Computed values

At the HSE06 level, MgAg2TiS4 (space group I-42m) shows a calculated band gap of 2.17 eV.
At the HSE06 level, CdGaSbTe (space group R3m) shows a calculated band gap of 0.69 eV.
At the HSE06 level, Ac6WO12 (space group R-3) shows a calculated band gap of 4.47 eV.
At the HSE06 level, NaHoSiO4 (space group Pnma) (remark: 4f levels left out) shows a calculated band gap of 6.06 eV.
At the r2SCAN+rVV10 level, Cs2SnTe5 (space group I4/mcm) shows a calculated band gap of 0.85 eV.
At the r2SCAN level, Y6In2C (space group Fm-3m) shows a calculated band gap of 0.00 eV.
At the HSE06 level, Ba2PrNbO6 (space group P21/c) (remark: 4f levels left out) shows a calculated band gap of 4.53 eV.
According to RS-DDH, YInSc2B2N6 (space group Cm) has a calculated band gap of 1.57 eV.
At the HSE06 level, K4NiPd3O8 (space group C2/m) shows a calculated band gap of 1.47 eV.
At the r2SCAN level, Ti2Cu (space group Fd-3m) shows a calculated band gap of 0.00 eV.
At the HSE06 level, Bi2TeSe2 (space group Immm) shows a calculated band gap of 0.68 eV. In experiments on Bi2TeSe2 (alloy, R-3m), the band gap is 0.25 eV (ARPES at 10-80 K).
According to HSE06, Li2CrBr4 (space group C2/m) (+1.6% (010) biaxial strain) has a calculated band gap of 3.03 eV.
At the r2SCAN level, Sc5MgZn6 (space group Immm) shows a calculated band gap of 0.00 eV.
According to PBEsol, C40 VSi2 (space group P6_222) (+2% biaxial strain in (11-20), no Poisson relaxation) has a calculated band gap of 0.00 eV. Measurements on unstrained VSi2 (P6222) find a band gap of 0 eV (a metal, no gap).
According to evGW0@r2SCAN, ordered NaCd0.5Zn0.5F3 (space group Fm-3m) has a calculated band gap of 7.04 eV.
According to r2SCAN, CaTe2O5 (space group Pbcn) has a calculated band gap of 3.19 eV.
According to HSE06, K3I2Br (space group Immm) has a calculated band gap of 5.01 eV.
According to HSE12, Sn5GeSi3C (space group Cm) (-4.5% biaxial strain in (001), no Poisson relaxation) has a calculated band gap of 0.00 eV.
At the HSE06 level, NaLaScSbO6 (space group Pc) shows a calculated band gap of 5.65 eV.
At the HSE06 level, Cu2SiTe3 (space group Fdd2) shows a calculated band gap of 0.83 eV.
According to vdW-DF3-opt2, Cu4HfZrSe6 (space group Pm) (+1.6% uniaxial strain along [010]) has a calculated band gap of 0.40 eV.
According to HSE06, La2MnFeO6 (space group C2/m) has a calculated band gap of 2.26 eV.
According to HSE06, SrS3 (space group Aea2) has a calculated band gap of 2.07 eV.
According to r2SCAN, Tl4O(CO3) (space group P-1) has a calculated band gap of 0.70 eV.